[r2SCAN] HfW31 [Fm-3m]: volume = 16.0 Å³ per atom
[HSEsol] BaCdSbF [P4/nmm]: volume = 25.1 Å³ per atom; vs lab value: volume 25.53 Å³/atom (200 K, diffraction)
[r2SCAN] La2Au6Al [P-3m1], +1.6% uniaxial strain along [0001]: volume = 21.7 Å³ per atom
[r²SCAN+U] Cs3NpBr6 [P21/c]: volume = 45.8 Å³ per atom
[HSE06] CsRbK2Pt2Te4 [C2], -0.5% biaxial strain in the (010) plane: volume = 35.1 Å³ per atom
[r2SCAN] Cd5STe4 [R3m]: volume = 33.2 Å³ per atom
[r2SCAN] epsilon-FeSi [P213], +3% biaxial strain in the (001) plane: volume = 11.1 Å³ per atom
[r²SCAN+rVV10] CuCdSeI [Pna21]: volume = 27.7 Å³ per atom
[rVV10] CTe2 [Pbcn]: volume = 33.7 Å³ per atom
[r2SCAN] brannerite-type zinc metavanadate, -3% biaxial strain in the (010) plane: volume = 10.5 Å³ per atom; vs lab value: unstrained ZnV2O6 (C2): volume 11.07 Å³/atom (diffraction)
[r2SCAN] Zr2NiOsBi2 [I-42d]: volume = 21.4 Å³ per atom
[r2SCAN] Pd4Te3Se5 [P3m1]: volume = 21.9 Å³ per atom
[PBEsol] Si2N2O [Cmc21]: volume = 12.0 Å³ per atom; vs lab value: volume 11.76 Å³/atom (diffraction)
[r²SCAN+rVV10] BaSrAuBi [F-43m]: volume = 33.3 Å³ per atom
[PET-OMAD-S (machine-learned potential)] iron (Fe) [Fm-3m]: volume = 9.9 Å³ per atom; vs lab value: volume 11.58 Å³/atom (diffraction)
[r2SCAN] HfZrN2 [R-3m]: volume = 11.8 Å³ per atom
[r2SCAN] Y2Cu7Al [P-4m2]: volume = 15.9 Å³ per atom
[r²SCAN+D3(BJ)-ATM] YAsO3 [R3m]: volume = 17.2 Å³ per atom
[r2SCAN] Li2CePN [I4/mcm]: volume = 15.6 Å³ per atom
[r²SCAN+rVV10] Mg3CdTe4 [P-43m]: volume = 33.7 Å³ per atom
[r²SCAN+rVV10] Y5AsSe5 [C2/m]: volume = 25.7 Å³ per atom
[r2SCAN] wurtzite lithium chloride: volume = 20.4 Å³ per atom; vs lab value: LiCl (Fm-3m): volume 17.00 Å³/atom (diffraction)
[HSE06] AlB2-type molybdenum diboride, +0.5% uniaxial strain along [1-100]: volume = 8.6 Å³ per atom; vs lab value: unstrained MoB2 (P6/mmm): volume 8.27 Å³/atom (diffraction)
[r2SCAN] Ga5AlSb5As [P3m1]: volume = 27.8 Å³ per atom
[LDA] CuIn3P2Te2 [P-4m2]: volume = 27.0 Å³ per atom
[PET-OMat-S (machine-learned potential)] Fe2Pd5Ni2Si [P4/mmm]: volume = 13.6 Å³ per atom
[PET-OMat-S (machine-learned potential)] YBaCuFeO5 [P4mm] (remark: not the ground state): volume = 13.5 Å³ per atom
[PBEsol+D3(BJ)] TiSe [P63/mmc], +0.5% uniaxial strain along [0001]: volume = 15.8 Å³ per atom; vs lab value: unstrained TiSe (P63/mmc): volume 17.06 Å³/atom (diffraction)
[optB88-vdW] SnGe3 [Cmcm]: volume = 27.6 Å³ per atom
[PET-OMat-S (machine-learned potential)] NaLi2Bi [R3m]: volume = 26.9 Å³ per atom
[PBEsol] C40 tantalum disilicide, at 10 GPa: volume = 13.7 Å³ per atom; vs lab value: TaSi2 (P6422) at ambient pressure: volume 14.47 Å³/atom (diffraction)
[MS0] TiPS [Immm]: volume = 15.5 Å³ per atom